Computed values

Calculations on the magnesium manganese nitride Mg$_3$Mn$_2$N$_4$ (Pnma, no. 62) with r2SCAN meta-GGA yield a largest atomic moment of 3.13 μB, a magnetisation of 0.00 T and a lead of parallel spins over the best other order of -152 meV per magnetic atom.

With r2SCAN meta-GGA, we obtain for gamma-MnP$_4$ a net magnetic moment of 0.00 μB per atom.

With r²SCAN+rVV10, we obtain for HgS (P42/mnm) a reflectance (450 nm) of 27 %, a reflectance (550 nm) of 25 %, a reflectance (633 nm) of 24 % and a reflectance (650 nm) of 24 %.

With r²SCAN with HSE06 band edges, we obtain for Gd on Ca's site in CaWO4 (I41/a) (remark: further charges may be stable) a zero phonon line (hole capture at charge 0) of 4.44 eV, a relaxation energy (hole capture at charge 0) of 0.95 eV, a mean phonon energy (hole capture at charge 0) of 84 meV, a lower bound on the Huang Rhys factor (hole capture at charge 0) of 11.3, a classical barrier to nonradiative capture (hole capture at charge 0) of 3.19 eV and an emission peak if radiative (hole capture at charge 0) of 3.49 eV.

With r²SCAN+rVV10, we obtain for the NiS bilayer a normal stiffness of 109.5 GPa/nm, a shear stiffness of 19.0 GPa/nm and a gap between the layers' outermost nuclei of 2.807 Å.

Calculations on the tin oxide SnO$_2$ (Pbcn, no. 60) with r2SCAN meta-GGA yield a volume of 12.0 Å³ per atom. As measured, SnO2 (P42/mnm) has a volume of 11.92 Å³/atom (diffraction).

Calculations on the lanthanum palladium indium germanide La$_2$Pd$_3$InGe$_4$ (P$\bar{4}$m2, no. 115) with r2SCAN meta-GGA (remark: metallic, and in good metals electrons carry most of the heat) yield a bulk over shear modulus of 2.70, a longitudinal sound speed of 4.34 km/s, a transverse sound speed of 2.16 km/s, a mean sound speed of 2.42 km/s, a Debye temperature of 264 K and a minimum lattice thermal conductivity of 0.65 W/(m K).

Calculations on SrAu6Ge (R-3m) with r2SCAN meta-GGA yield a unscreened plasma energy of free electrons of 4.56 eV, a least unscreened plasma energy over polarisations of 3.43 eV, a lowest plasmon of 9.47 eV, a plasmonic quality −ε1/ε2 at 633 nm of 0.27, a sunlight absorbed by an opaque piece of 39 % and a daylight through a 10 nm film of 24 %.